Computed values

α-germanium selenide, atomically thin sheet, 1L; r2SCAN+rVV10; computed direct gap Eg,dir 1.260 eV [experiment: GeSe (Pnma): smallest direct gap = 1.52 eV (nanostructure, 4 layers, diffuse reflectance)]
rock-salt thallium bromide; r2SCAN; ε(0) 17 [experiment: TlBr (B2, Pm-3m): static permittivity = 30 (at 0.5 to 1 MHz)]